Calculated properties

- orthorhombic manganese(II) selenate (space group Pmn2₁): r2SCAN+U modulus of elasticity in shear 31.7 GPa, Young's modulus 82.5 GPa, lateral contraction ratio ν 0.30, density 4.32 g/cm3, bulk modulus of elasticity 67.9 GPa, A_U 0.17 [experiment: MnSeO4 (α, NiSO4 type, Cmcm): density 4.311 g/cm³ (X-ray density)]
- tetragonal TaCuSn₂ (space group P4/nmm): r2SCAN modulus of elasticity in shear 44.1 GPa, Young's modulus 118 GPa, lateral contraction ratio ν 0.34, density 10.8 g/cm3, bulk modulus of elasticity 126 GPa
- tetragonal SrPt₂GeSi (space group P4/nmm): r2SCAN modulus of elasticity in shear 31.5 GPa, Young's modulus 86.3 GPa, lateral contraction ratio ν 0.37, density 10.1 g/cm3, bulk modulus of elasticity 112 GPa, A_U 5.0
- SnO2 (space group I-42d): r2SCAN modulus of elasticity in shear 6 GPa, Young's modulus 16 GPa [experiment: SnO2 (P42/mnm): shear modulus 98 GPa (polycrystal, ultrasonic), Young's modulus 233 GPa]
- orthorhombic Ca₂PtH₄ (space group Pmmn): r2SCAN modulus of elasticity in shear 33.1 GPa, Young's modulus 81.2 GPa, lateral contraction ratio ν 0.23, density 4.90 g/cm3, bulk modulus of elasticity 49.1 GPa, A_U 0.38
- triclinic C₁₄H₉ClN₂O₂S (space group P-1): r2SCAN+rVV10 modulus of elasticity in shear 5.9 GPa, Young's modulus 15.4 GPa, lateral contraction ratio ν 0.31, density 1.67 g/cm3, bulk modulus of elasticity 12.6 GPa, A_U 3.0
- tetragonal Ba₂IrO₄ (space group I4/mmm): r2SCAN modulus of elasticity in shear 55 GPa, Young's modulus 143 GPa
- orthorhombic GdPtIn₂ (space group Cmcm): r2SCAN modulus of elasticity in shear 40 GPa, Young's modulus 106 GPa
- LTT La₂CoO₄: r2SCAN+U modulus of elasticity in shear 40 GPa, Young's modulus 109 GPa
- Ca2SeS (space group I-42d): r2SCAN+rVV10 modulus of elasticity in shear 6 GPa, Young's modulus 17 GPa
- hexagonal Mg₅Pd₃ (space group P-62m): r2SCAN modulus of elasticity in shear 30.5 GPa, Young's modulus 81.6 GPa, lateral contraction ratio ν 0.34, density 5.33 g/cm3, bulk modulus of elasticity 82.9 GPa, A_U 1.2
- rhombohedral Sr₃Pt₈Ga (space group R3m): r2SCAN modulus of elasticity in shear 36.4 GPa, Young's modulus 99.2 GPa, lateral contraction ratio ν 0.36, density 13.5 g/cm3, bulk modulus of elasticity 119 GPa, A_U 1.1
- triclinic Ag₂CoAlF₇ (space group P-1): r2SCAN+U modulus of elasticity in shear 28.0 GPa, Young's modulus 75.1 GPa, lateral contraction ratio ν 0.34, density 5.19 g/cm3, bulk modulus of elasticity 78.2 GPa, A_U 0.28
- orthorhombic NaVOF₄·H₂O (space group Pna2₁): r2SCAN modulus of elasticity in shear 10.8 GPa, Young's modulus 27.6 GPa, lateral contraction ratio ν 0.28, density 2.67 g/cm3, bulk modulus of elasticity 19.6 GPa, A_U 0.28
- orthorhombic La₃Pt₄Al₄ (space group Immm): r2SCAN modulus of elasticity in shear 36.9 GPa, Young's modulus 99.5 GPa, lateral contraction ratio ν 0.35, density 9.60 g/cm3, bulk modulus of elasticity 109 GPa, A_U 1.2
- trigonal Co₇Ni₂ (space group P-31m): r2SCAN modulus of elasticity in shear 99.1 GPa, Young's modulus 258 GPa, lateral contraction ratio ν 0.30, density 9.15 g/cm3, bulk modulus of elasticity 217 GPa, A_U 1.5
- rhombohedral Bi₂MgFeO₆ (space group R3): r2SCAN+U modulus of elasticity in shear 59.7 GPa, Young's modulus 153 GPa, lateral contraction ratio ν 0.28, density 7.85 g/cm3, bulk modulus of elasticity 112 GPa, A_U 0.24
- rhombohedral Mg₄Ag₃Sn (space group R-3m): r2SCAN modulus of elasticity in shear 18.5 GPa, Young's modulus 50.5 GPa, lateral contraction ratio ν 0.36, density 5.79 g/cm3, bulk modulus of elasticity 61.6 GPa, A_U 7.7
- orthorhombic Cd₂Zn₅Fe₂S₁₀ (space group Pma2): r2SCAN+rVV10 modulus of elasticity in shear 24 GPa, Young's modulus 64 GPa
- CdC2O4 (space group P21/c): r2SCAN modulus of elasticity in shear 27.2 GPa, Young's modulus 69.7 GPa, lateral contraction ratio ν 0.28, density 4.03 g/cm3, bulk modulus of elasticity 41.5 GPa, A_U 4.5
- monoclinic Hf₂IrGe (space group P2₁/m): r2SCAN modulus of elasticity in shear 65.1 GPa, Young's modulus 171 GPa, lateral contraction ratio ν 0.31, density 13.8 g/cm3, bulk modulus of elasticity 146 GPa, A_U 1.3
- orthorhombic SrTiSi₂O₇ (space group Cmcm): r2SCAN modulus of elasticity in shear 50.4 GPa, Young's modulus 130 GPa, lateral contraction ratio ν 0.29, density 3.68 g/cm3, bulk modulus of elasticity 98.3 GPa, A_U 2.9
- LiTiS2 (space group R3m): LDA modulus of elasticity in shear 24 GPa, Young's modulus 64 GPa
- orthorhombic FeCo₃ (space group Immm): r2SCAN modulus of elasticity in shear 111 GPa, Young's modulus 282 GPa, lateral contraction ratio ν 0.27, density 8.64 g/cm3, bulk modulus of elasticity 202 GPa, A_U 0.83
- rhombohedral Zn₂MnF₆ (space group R3): r2SCAN+U modulus of elasticity in shear 25.0 GPa, Young's modulus 65.6 GPa, lateral contraction ratio ν 0.31, density 4.28 g/cm3, bulk modulus of elasticity 58.5 GPa, A_U 0.23
- pyrophanite (manganese metatitanate) (space group R-3): r2SCAN+U modulus of elasticity in shear 69.1 GPa, Young's modulus 183 GPa, lateral contraction ratio ν 0.33, density 4.59 g/cm3, bulk modulus of elasticity 173 GPa, A_U 0.51 [experiment: density 4.55 g/cm³ (hexagonal, 298 K), bulk modulus 170 GPa]
- FeO3 (space group I222): r2SCAN+U modulus of elasticity in shear 21 GPa, Young's modulus 59 GPa
- orthorhombic YPd₂Al₅ (space group Immm): r2SCAN modulus of elasticity in shear 51.5 GPa, Young's modulus 134 GPa, lateral contraction ratio ν 0.30, density 5.11 g/cm3, bulk modulus of elasticity 108 GPa, A_U 0.12
- tetragonal Sr₂AgScO₄ (space group P4/mmm): r2SCAN modulus of elasticity in shear 31 GPa, Young's modulus 83 GPa
- tetragonal Ti₂Pt₂AlSb (space group I-42d): r2SCAN modulus of elasticity in shear 65.9 GPa, Young's modulus 172 GPa, lateral contraction ratio ν 0.31, density 9.33 g/cm3, bulk modulus of elasticity 151 GPa, A_U 0.20
- monoclinic Tl₈S₃I₂ (space group C2/m): r2SCAN+rVV10 modulus of elasticity in shear 5 GPa, Young's modulus 13 GPa
- BaSrMgSi2O7 (space group P21): r2SCAN modulus of elasticity in shear 46 GPa, Young's modulus 117 GPa